Measurements on unstrained ZrMo2O8 (Pmn21) find a volume of 17.87 Å³/atom (diffraction). r2SCAN+SOC predicts that ZrMo2O8 (Pmn21) (-1% uniaxial strain along [001]) (remark: doubtful: the cell isn't fully relaxed) has a volume of 18.1 Å³/atom.

TPSSh gives C22H17N (C2, monoclinic) (at 3 GPa) a theoretical direct gap Eg,dir of 3.445 eV.

r2SCAN meta-GGA gives TbNi12B6 (R-3m) a density of states at the Fermi energy of 0.47 per eV per atom.

GGA-PBEsol gives Pb2ZnSeS2 (C2/c, monoclinic) (remark: doubtful) a conduction-band effective mass of 0.26 m_e.

r2SCAN meta-GGA predicts that Ag4Al5 (P-1) has an elastic constant C45 of 0.7 GPa, an elastic constant C46 of -8.3 GPa and an elastic constant C56 of -3.0 GPa.

r2SCAN meta-GGA predicts that Sc4SeS2 (R-3m, rhombohedral) has a root mean square atomic displacement (Sc, ∥ c, 298 K) of 0.083 Å, a r.m.s. amplitude of thermal vibration of Sc transverse to the c-axis at T = 298 K of 0.089 Å, a root mean square atomic displacement (Se, ∥ c, 298 K) of 0.076 Å, a r.m.s. amplitude of thermal vibration of Se transverse to the c-axis at T = 298 K of 0.078 Å, a root mean square atomic displacement (S, ∥ c, 298 K) of 0.085 Å and a r.m.s. amplitude of thermal vibration of S transverse to the c-axis at T = 298 K of 0.078 Å.

r2SCAN meta-GGA predicts that Y(SeO3)Cl (Pnma, orthorhombic) has an energy spacing of the two uppermost valence bands of 0.00 eV.

r2SCAN meta-GGA gives largely disordered BaNi on amorphous HfO2 with 7 O/nm² between them (remark: a learned potential made the glass) a vacuum work function of the separated metal slab of 2.401 eV.

HSE06 hybrid DFT gives a (010)-oriented slab of BaRh2In5 (with a thickness of about 8 Å, orientation given in the ordered crystal's own axes) an average DOS within approximately ±0.2 eV of the Fermi level of 0.503 states/eV per atom.

In the lab, unstrained CdGeAs2 (chalcopyrite, I-42d) shows a band gap of 0.53 eV (298 K). TASK gives chalcopyrite cadmium germanium diarsenide ((100) biaxial strain, ε = -2.4%) a theoretical direct gap Eg,dir of 0.612 eV.

r2SCAN+U gives Cu3ZnNi4O12 (Im-3, cubic) a wavelength of the dip in reflectivity of 520 nm and a reflectivity at the dip of 27 %.

r2SCAN+rVV10 gives Fm-3m PtIn2(110) on Cmcm CaSO4(100) (remark: this method failed a lab check: work of separation) a W_sep of 0.41 J/m².

HSE06 hybrid DFT gives C13H19NO (Cc) a theoretical E_gap of 5.73 eV.

Measurements on Ba3YIr2O9 (P63/mmc) find a volume of 14.62 Å³/atom (diffraction). r2SCAN meta-GGA predicts that Ba3YIr2O9 (P63/mmc) has a volume of 14.5 Å³/atom.

MACE-MPA-0 (machine-learned potential) gives Ca3CePd4 (P4/mmm) an elastic stiffness c44 of 22.19 GPa, a Poisson's ratio from the Hill-averaged bulk and shear moduli of 0.327, a longitudinal acoustic velocity (polycrystalline average) of 3.690 km s⁻¹, an isotropic aggregate VS of 1.870 km s⁻¹ and a Debye temperature ΘD from the average sound velocity of 221.5 K.

r2SCAN with HSE06 band edges predicts that Li on Zn's site in ZnMo2O7 (P21) (in the growth that favours it most) has an E_f(q = +1, EF = E_VBM) of 0.84 eV, an E_f(q = 0, EF = E_VBM) of 1.96 eV and an E_f(q = -1, EF = E_VBM) of 3.22 eV.